DFT (r2SCAN) run on Bi₆WO₁₂ (R-3) finished: Frohlich constant for electrons = 2.26, polaron binding energy for electrons = 133 meV, electron-polaron mass m_pol = 1.5 m₀, α_h = 2.61, binding energy E_pol of a hole polaron = 157 meV, hole-polaron mass m_pol = 2.2 m₀
HSEsol run on Pt₂Au₃ (R-3m) finished: near-Fermi-level density of states (DOS, window half-width ≈ 0.2 eV) = 0.338 states/eV per atom
r2SCAN+rVV10 run on MgSiN₂(010) on a ZnP₂(001) substrate finished: W_sep = 1.25 J m-2, shortest interfacial contact distance = 1.97 Å, potential step due to the interface dipole = 0.103 eV
DFT (r2SCAN) run on Np₂AsN₂ (P-3m1) finished: occupation n_6d per Np atom = 1.9, occupied Np 6d band centre relative to E_F = -3.52 eV, occupation n_5f per Np atom = 3.8, occupied Np 5f band centre relative to E_F = -1.25 eV, occupation n_4s per As atom = 1.5, occupied As 4s band centre relative to E_F = -10.12 eV
DFT (r2SCAN) run on CuAuGa₄ (P4/mmm) finished: D(E_F) with spin-orbit interaction = 0.28 per eV per atom
optPBE-vdW run on LiTiRuAs (F-43m) finished: bulk modulus = 145 GPa
DFT (r2SCAN) run on Sr₄Sn₅Si₂ (P2/m) finished: DOS at the Fermi level = 0.43 per eV per atom
DFT (r2SCAN) run on Y₄CoSe₃ (P2/c) finished: ∂E_g/∂p = -35.9 meV/GPa, calculated bandgap volume deformation potential α_V = 2.47 eV, calculated direct-gap volume deformation potential a_V = 2.09 eV, fractional change in magnetic moment per fractional change in volume = 1.53, hydrostatic bulk modulus = 68.7 GPa
DFT (r2SCAN) run on LiSr₄Tl₃ (R-3m) finished: resistivity–mean free path product along the worst axis = 29.1 ×10⁻¹⁶ Ω m², degree of transport spin polarisation = -71 %
r2SCAN+U run on Ni₂PdF₆ (P4₂/mnm) finished: separation of the two highest valence bands in the VBM spin channel = 0.04 eV
r2SCAN with HSE06 band edges run on largely disordered RuZr–a-Al₂O₃ interface, with 4.5 O/nm² at the interface (remark: a learned potential made the glass; doubtful) finished: hole barrier height = 4.657 eV
r2SCAN+U+rVV10 run on Fe₂O(BO₃) warwickite (P2₁/c) finished: modulus of rigidity = 57 GPa, modulus of elasticity = 153 GPa
r2SCAN+rVV10 run on Fr₂PuO₂Cl₄ (C2/m) finished: shortest Pu–O bond length = 1.75 Å, shortest Pu–Cl bond length = 2.66 Å, shortest Fr–O bond length = 3.39 Å
DFT (r2SCAN) run on 6H-Ba₃YRu₂O₉ finished: vibrational free energy at 50 K = 55 meV/atom, vibrational free energy at 100 K = 52 meV/atom, vibrational free energy at 200 K = 39 meV/atom, vibrational free energy at 298 K = 17 meV/atom, vibrational free energy at 600 K = -87 meV/atom, vibrational free energy at 1000 K = -281 meV/atom
BEEF-vdW run on antifluorite magnesium stannide finished: second-order elastic constant C33 = 68.5 GPa, second-order elastic constant C44 = 32.2 GPa, second-order elastic constant C66 = 32.2 GPa; vs experiment: C44 = 36.6 GPa (sound velocities)
hybrid DFT (HSE06) run on KNaS (Pnma), S self-interstitial (remark: further charges may be stable) finished: (0/−2) thermodynamic transition level above the valence band edge = 3.41 eV, (0/−2) thermodynamic transition level below the conduction band edge = 0.21 eV
DFT (r2SCAN) run on RuAsP (Pmn2₁) (remark: signs depend on the cell's orientation) finished: electronic contribution to the Pockels coefficient r33 = -0.57 pm/V, electronic contribution to the Pockels coefficient r13 = -0.66 pm/V, electronic contribution to the Pockels coefficient r23 = -0.16 pm/V, electronic contribution to the Pockels coefficient r51 = -0.51 pm/V, electronic contribution to the Pockels coefficient r42 = -0.15 pm/V
DFT (r2SCAN) run on YMnRu (Imma) finished: fractional change in magnetic moment per fractional change in volume = 0.82, hydrostatic bulk modulus = 111 GPa
DFT (r2SCAN) run on Ta₃GaC (Cmcm) finished: lattice constant a = 3.228 Å, lattice constant b = 10.80 Å, lattice parameter c = 8.361 Å, density = 14.23 g/cm³, mean nearest-neighbour distance = 2.273 Å
DFT (r2SCAN) run on cubic magnesium hexafluorozirconate (100), a half-occupied layer of F termination above MgZrF₄ finished: energy of occupied surface states above the valence band maximum = 0.26 eV, scalar surface stress ½ Tr f (positive if tensile) = 0.9 N/m
r2SCAN+rVV10 run on gadolinium oxybromide (P4/nmm), at 300 K finished: a-axis lattice thermal conductivity = 9.6 W m-1 K-1, b-direction phonon thermal conductivity k_ph = 9.6 W m-1 K-1, κ_ph ∥ c = 1.2 W m-1 K-1
DFT-PBEsol run on rock-salt ZrC (Fm-3m) finished: E_form = -0.92 eV atom⁻¹; vs experiment: formation enthalpy = -196.65 kJ/mol (298 K)
r2SCAN+rVV10 run on RuBr2Cl2 (Cmmm) finished: Bader partial charge averaged over Ru sites = 1.19 e, Bader partial charge averaged over Br sites = -0.20 e, Bader partial charge averaged over Cl sites = -0.39 e
DFT-PBEsol run on CoNiP4 (P21212) finished: modulus of rigidity = 111 GPa, modulus of elasticity = 274 GPa